Computed values

Calculations on Pd2Pt3In2 (space group C2/m, No. 12) with DFT (r2SCAN) yield a 400–700 nm absorption cross section per volume of a sphere in water in the small-particle limit of 20 μm²/μm³ and a 700–1350 nm absorption cross section per volume of a sphere in water in the small-particle limit of 5.1 μm²/μm³.
With DFT (r2SCAN), we obtain for CuAlZrS4 (space group Imma, No. 74) (remark: without LO-TO splitting) a top zone-centre optical mode of 395 cm⁻¹.
Calculations on NiAl2Cr3S8 (space group R3m) with hybrid DFT (HSE06) yield a calculated bandgap of 1.57 eV.
With r²SCAN+rVV10 with HSE06 band edges, we obtain for C on O's site in O1-NiO2 (space group P-3m1) (in equilibrium with the phases into which the crystal would decompose) (remark: further charges may be stable) a charge-state 0 formation energy (E_F at the VB maximum) of 9.75 eV, a charge-state -1 formation energy (E_F at the VB maximum) of 11.56 eV and a charge-state -2 formation energy (E_F at the VB maximum) of 14.81 eV.
Experimentally, unstrained Pd (Fm-3m) has a plasma energy of 6.5 eV (crystalline, Drude fit) and a plasma energy of 5.5 eV. With rSCAN, we obtain for Pd (space group Fm-3m, No. 225) (under uniaxial strain of +1.6% in the [111] direction) a DOS within ~0.2 eV of E_F of 2.153 states/eV per atom, a mean Fermi velocity ⟨v_F⟩ of 2.929 10⁵ m/s, a ħω_p (directional average) of 7.336 eV, a Drude ħω_p (ab-plane component) of 7.477 eV, a c-axis Drude plasma frequency of 7.044 eV and a (ρλ)_avg over directions of 4.426 10⁻¹⁶ Ω m².
With revTPSS, we obtain for NaCeP2Se6 (space group P21/c) a formation energy from the elements of -0.80 eV per atom.
Calculations on the (101) facet of ScMnNi2 (space group P4/mmm, No. 123) with DFT (r2SCAN) yield a work function φ of 3.91 eV.
With DFT (r2SCAN), we obtain for AgMg2AlS4 (space group I-42m, No. 121) a mass density of 2.96 g/cc, an E_hull (compound itself excluded from the hull) of 7 meV atom⁻¹ and an atomization energy per atom of 3.99 eV per atom.
Calculations on MgZn2Ga7 (space group Cmmm, No. 65) with DFT (r2SCAN) yield a Drude plasma frequency of 6.27 eV, an rms electron group velocity at E_F of 9.70 ×10⁵ m/s, a ρ_0 × λ of 13.1 ×10⁻¹⁶ Ω m², an ω_p,min of 5.07 eV, a maximum plasma frequency of 7.53 eV and a ρ_0λ along the best axis of 9.94 ×10⁻¹⁶ Ω m².
With hybrid DFT (HSE06), we obtain for the Na-C pair (Na_{i}–C_{O}) in quartz (SiO2) (space group P3221, No. 154) a net magnetic moment of the defect with charge 0 of 1 μ_B and a net magnetic moment of the defect with charge -1 of 0 μ_B.
Calculations on ScTe4 (space group P4/mcc, No. 124) with DFT (r2SCAN) yield a temperature coefficient of resistivity at 300 K of 0.35 % per K, a volume resistivity at 77 K of 17 μΩ·cm, a ρ_wire (8 nm, 300 K, best of three axes) of 79 μΩ·cm, a current-weighted electron mean free path at 300 K of 3.9 nm, a τ_Drude (300 K) of 6.5 fs and an electronic part of the thermal conductivity at 300 K derived from the electrical resistivity via the W–F law of 8.7 W m⁻¹ K⁻¹.
Calculations on Y2Fe6Co6P7 (space group P-6, No. 174) with DFT (r2SCAN) yield a cell volume per atom of 12.0 Å^3/atom.
With DFT (r2SCAN), we obtain for Cs2SrMgF6 (space group P4/mmm, No. 123) an energy above the convex hull of 76 meV atom⁻¹, an atomization energy per atom of 4.55 eV per atom and a mass density of 4.46 g/cc.
Calculations on Bi2OSe2 (space group P4/nmm, No. 129) (evaluated at temperature T = 300 K) with r²SCAN+rVV10 yield an ω at 50% κ_ph accumulation (100 nm grains) of 61 cm⁻¹ and an ω at 90% κ_ph accumulation (100 nm grains) of 149 cm⁻¹.
Calculations on Pt7SnSb2 (space group I4/mmm, No. 139) with DFT (r2SCAN) yield a d_NN(Pt–Sb) of 2.68 angstrom and a d_NN(Pt–Sn) of 2.81 angstrom.
Calculations on YRh2Sb2 (space group P4/nmm, No. 129) with DFT (r2SCAN) yield a real part of the dielectric function at 633 nm of -1.3 and an imaginary permittivity ε″ at 633 nm of 13.
Calculations on CeTeCl (space group P4/nmm) with r²SCAN+rVV10 yield an average Bader volume of Ce of 20.8 Å^3, an average Bader volume of Te of 39.0 Å^3 and an average Bader volume of Cl of 23.2 Å^3.
Calculations on Co migration by the interstitial mechanism in BAs (space group F-43m) (zinc-blende, charge 0, unpaired electrons: 1) with hybrid DFT (HSE06) yield a 3D migration barrier of 1.40 eV.
With r²SCAN+rVV10, we obtain for Th5PSe4 (space group I4/mmm, No. 139) a ⟨q_Bader⟩(Th) of 1.71 e, a ⟨q_Bader⟩(P) of -2.00 e and a ⟨q_Bader⟩(Se) of -1.64 e.
Calculations on n-type carriers in chalcopyrite CdSnP2 with r²SCAN + spin-orbit coupling yield a Seebeck coefficient (1e+18 cm⁻³ doping, 600 K) of -270 μV K⁻¹ and a Seebeck coefficient (1e+19 cm⁻³ doping, 600 K) of -111 μV K⁻¹.
Calculations on TaNi9Ge2 (space group P4/mmm, No. 123) with DFT (r2SCAN) yield an average Bader volume of Ta of 12.1 Å^3, an average Bader volume of Ni of 11.0 Å^3 and an average Bader volume of Ge of 12.7 Å^3.
Calculations on the (10-10) facet of SrZn5 (space group P6/mmm, No. 191) with DFT (r2SCAN) yield a surface energy γ of 0.91 J m-2.
In experiments on (C4H6O4)(CH4ON2) (C2/c), the volume is 8.90 Å³/atom (150 K, diffraction). With r²SCAN+rVV10, we obtain for (C4H6O4)(CH4ON2) (space group C2/c, No. 15) a cell volume per atom of 8.4 Å^3/atom.
With r²SCAN + spin-orbit coupling, we obtain for C2O2Cl2 (space group Pbca, No. 61) a spin splitting of the valence band of 0.00 meV, a valence-band spin-splitting coefficient α of 0.00 eV Å, a CB spin splitting of 0.00 meV and a spin-splitting parameter α of the conduction band of 0.00 eV Å.
Calculations on Na5Cd3F12 (space group P-62m) with DFT (r2SCAN) yield a calculated bandgap of 0.00 eV.
Calculations on PbYF7 (space group P21, No. 4) with DFT (r2SCAN) yield an average Bader volume of Pb of 12.9 Å^3, an average Bader volume of Y of 11.8 Å^3 and an average Bader volume of F of 15.6 Å^3.
With DFT (r2SCAN), we obtain for ZrNi4Ga3 (space group R-3m, No. 166) a Zr 4d PDOS at E_F (states/eV/Zr atom) of 0.98, a Ni 3d PDOS at E_F (states/eV/Ni atom) of 0.68, a Ga 4s PDOS at E_F (states/eV/Ga atom) of 0.052 and a Ga 4p PDOS at E_F (states/eV/Ga atom) of 0.28.
With DFT (r2SCAN), we obtain for the (10-12) surface of CaGa2 (space group P63/mmc) (ending in Ga over Ga and 2 Ca) a tensile surface stress τ averaged over in-plane directions of 0.6 N/m.
Calculations on the (0001) facet of ZnCoF6 (space group R-3, No. 148) (top layer a half-occupied layer of Zn, then 3 F, from the bulk band edges) with r²SCAN+U yield a surface ionization potential (IP) of 10.47 eV.
With r²SCAN with HSE06 band edges, we obtain for a Si-on-Al antisite defect (Si_{Al}) in spodumene (LiAlSi2O6) a zero-phonon line energy E_ZPL for capture of a hole by the defect with charge -1 of 5.91 eV, a d_FC (hole capture, initial charge state -1) of 1.91 eV, a mean phonon energy of the q → q + 1 hole-capture transition with q = -1 of 73 meV, a Huang–Rhys factor (lower bound) for hole capture in the -1 charge state of 26.3, a classical hole capture barrier from the configuration coordinate diagram (initial charge -1) of 2.11 eV and a luminescence peak if a centre of charge -1 captures a hole radiatively of 4.01 eV.
With DFT (r2SCAN), we obtain for ZrAg2Au (space group I-4m2, No. 119) a color coordinate L* of 73, a CIELAB a* of 2, a CIELAB b* of 5 and a CIELAB chroma C* of 5.
With DFT-PBEsol, we obtain for AgCuIn2Se4 (space group I-42m, No. 121) a bulk modulus B of 59 GPa.